LaH$_{2}$Cl, neutral $\mathrm{V_{H}}$ center (6-fold site) in a sheet, supercell size: 72 atoms
functional: vdW-DF2
ionization potential: 4.96 eV

valentinite (Sb$_{2}$O$_{3}$), $\mathrm{S_{O}}$ center, Wyck. 8e, frac. coords 0.15 0.06 0.86, defect's lowest-energy growth limit
functional: r²SCAN with HSE06 band edges
remark: further charges may be stable
formation energy with Fermi level in mid gap: 0.66 eV

gamma-Ta$_{2}$Ba$_{4}$O$_{9}$(0001) surface (P6$_{3}$/m), half a plane of Ba termination above 3 O, from the bulk band edges
functional: HSE06
surface electron affinity: -1.34 eV

CuAuSn (I4/mmm), (112) surface
functional: PBEsol
work function: 4.58 eV

Ti5Co4Cu (P4/mmm)
functional: r2SCAN
magnetisation: 0.22 T
spin polarisation at Fermi level: 42 %

monoclinic OsTl$_{2}$O$_{2}$F$_{4}$ (C2/m)
functional: r²SCAN shifted to the HSE06 gap
refractive index at 589 nm (at 37° from c): 1.86
refractive index at 589 nm (along b): 1.94
refractive index at 589 nm (at 39° from a): 2.40

rhombohedral LaH$_{2}$I (R$\bar{3}$m)
functional: r²SCAN+rVV10
energy above hull: 0.0 meV/atom
cohesive energy: 3.71 eV/atom
density: 5.37 g/cm³
formation energy with spin-orbit coupling: -1.113 eV/atom

rhombohedral NbCs$_{3}$PoS$_{3}$ (R3m)
functional: r²SCAN+rVV10
electron density of states mass: 2.3 m_e
effective density of conduction states at 300 K: 8.8e+19 per cm³
distance to the next conduction band: 0.00 eV
hole mass: 9.6 m_e
hole density of states mass: 10 m_e
effective density of valence states at 300 K: 8.3e+20 per cm³

MgAl2SiO6 (R3), (01-15) surface
functional: r2SCAN
surface energy: 1.80 J/m2

cubic Be$_{4}$SeO$_{3}$ (P$\bar{4}$3m)
functional: LDA
electron effective mass: 0.44 m_e

C14 Laves phase Co$_{2}$Ta
functional: PBEsol
volume: 12.2 Å³/atom
observed: Co2Ta (Fd-3m): volume = 12.59 Å³/atom (diffraction)

monoclinic Pt$_{4}$SrAs$_{6}$ (C2/c)
functional: r2SCAN
elastic constant (C11): 199 GPa
elastic constant (C12): 109 GPa
elastic constant (C13): 60.9 GPa
elastic constant (C22): 219 GPa
elastic constant (C23): 70.9 GPa
elastic constant (C33): 247 GPa

monoclinic Zr$_{2}$HfC$_{2}$ (C2/c)
functional: r2SCAN
resistivity times mean free path along worst axis: 23.0 ×10⁻¹⁶ Ω m²

tetragonal Ni$_{6}$MnMo (P4/mmm)
functional: r2SCAN
bulk modulus: 214 GPa

tetragonal FeTi$_{2}$Hf$_{8}$Sb$_{5}$ (I422)
functional: r2SCAN
plasma frequency: 2.28 eV
rms Fermi velocity: 2.42 ×10⁵ m/s
resistivity times mean free path: 25.3 ×10⁻¹⁶ Ω m²
lowest plasma frequency: 1.63 eV
highest plasma frequency: 3.20 eV
resistivity times mean free path along best axis: 13.7 ×10⁻¹⁶ Ω m²

AgIn3P2Te2 (P-4m2), electrons
functional: r²SCAN + spin-orbit coupling
remark: The undoped crystal's own electrons and holes change the coefficient by 10 μV/K or more up to 10¹⁸ per cm³ at 600 K and up to 10¹⁹ at 900 K, and the second set's often at heavier doping and lower temperature too. Those values hang on the gap, and on giving electrons and holes the same relaxation time. r2SCAN usually makes a gap too narrow. HSE06 gives these bands a gap of 0.60 eV
Seebeck coefficient at 300 K (doping 1e+18 per cm³): -145 μV/K
Seebeck coefficient at 300 K (doping 1e+19 per cm³): -50 μV/K

ZrMnAs2 (P-3m1)
functional: r2SCAN
volume: 22.1 Å³/atom

trigonal Al$_{2}$InScSb$_{4}$ (P3m1), 1:1 superlattice
functional: SevenNet-0 (machine-learned potential)
formation energy: -0.22 eV/atom

orthorhombic HfSc$_{3}$Y (Pmma)
functional: r2SCAN
states at Fermi level with spin-orbit coupling: 1.25 per eV per atom
cohesive energy with spin-orbit coupling: 4.32 eV/atom

InAsSe3 (Cmc21)
functional: r²SCAN+rVV10
electrons per atom (filled shells, In 5s): 1.0
band centre from the valence band top (filled shells, In 5s): -5.97 eV
electrons per atom (filled shells, In 5p): 1.6
electrons per atom (filled shells, As 4s): 1.9
band centre from the valence band top (filled shells, As 4s): -10.13 eV
electrons per atom (filled shells, As 4p): 2.7

Mg2HgTe3 (Cc)
functional: r²SCAN+rVV10 shifted to the HSE06 gap
refractive index at long wavelengths: 2.57
electronic permittivity: 6.59
refractive index at 589 nm: 3.02
birefringence at long wavelengths: 0.024
birefringence at 589 nm: 0.102
onset of direct absorption at 1 per μm: 2.11 eV

trigonal Al$_{2}$PtPd$_{3}$La$_{2}$ (P3m1)
functional: r2SCAN
permittivity at 633 nm (ε1): -3.1
permittivity at 633 nm (ε2): 9.5

monoclinic ThRb$_{4}$O$_{4}$ (C2/m), T = 300 K
functional: r2SCAN
median speed (heat carriers along the best direction): 1.6 km/s
median lifetime (heat carriers along the best direction): 8.0 ps

orthorhombic IrCuBi$_{2}$O$_{8}$ (Cmmm)
functional: r²SCAN+U
volume: 12.4 Å³/atom

tetragonal NbYO$_{4}$ (I4$_{1}$/amd), T = 300 K
functional: r2SCAN
median free path (heat carriers): 6.3 nm
median speed (heat carriers): 2.8 km/s
median lifetime (heat carriers): 2.2 ps

rhombohedral ScInB$_{2}$O$_{6}$ (R$\bar{3}$), holes
functional: HSE06 + spin-orbit coupling
Seebeck coefficient at 900 K (doping 1e+18 per cm³): 816 μV/K
Seebeck coefficient at 900 K (doping 1e+19 per cm³): 617 μV/K
Seebeck coefficient at 900 K (doping 1e+20 per cm³): 419 μV/K
Seebeck coefficient at 900 K (doping 1e+21 per cm³): 225 μV/K

monoclinic Cu$_{4}$Na$_{2}$S$_{3}$ (C2/m), $\mathrm{Cu_{i}}$ center, growth conditions giving the lowest defect formation energy
functional: r²SCAN with HSE06 band edges
remark: further charges may be stable
formation energy with Fermi level at valence band top (charge +1): 0.62 eV
formation energy with Fermi level at valence band top (charge -1): 1.99 eV

CsLuS2 (P63/mmc)
functional: PBEsol
lowest optical phonon at the zone centre (negative if imaginary): 36.20 cm⁻¹
mean electronic relative permittivity: 5.435
long-wavelength refractive index (mean over directions): 2.331
birefringence (extraordinary less ordinary index): -0.139

monoclinic C$_{10}$H$_{12}$CuN$_{2}$O$_{8}$S$_{2}$ (P2$_{1}$/c)
functional: r²SCAN+rVV10
field gradient Vzz (N): -5.54 ×10²¹ V/m²
field gradient's asymmetry (N): 0.04
quadrupole coupling size (N): 2.74 MHz
highest NQR line (N): 2.08 MHz
field gradient Vzz (Cu): -12.1 ×10²¹ V/m²
field gradient's asymmetry (Cu): 0.05

tetragonal CuNaC$_{2}$ (P4/mmm), -2% biaxial strain parallel to (110)
functional: vdW-DF-cx
volume: 16.6 Å³/atom

hexagonal TaHf$_{2}$B$_{6}$ (P6/mmm)
functional: r2SCAN
shear modulus: 239 GPa
Young's modulus: 556 GPa

monoclinic WSc$_{2}$C$_{2}$ (C2/c)
functional: optB86b-vdW
density of states within about 0.2 eV of the Fermi level: 0.476 states/eV per atom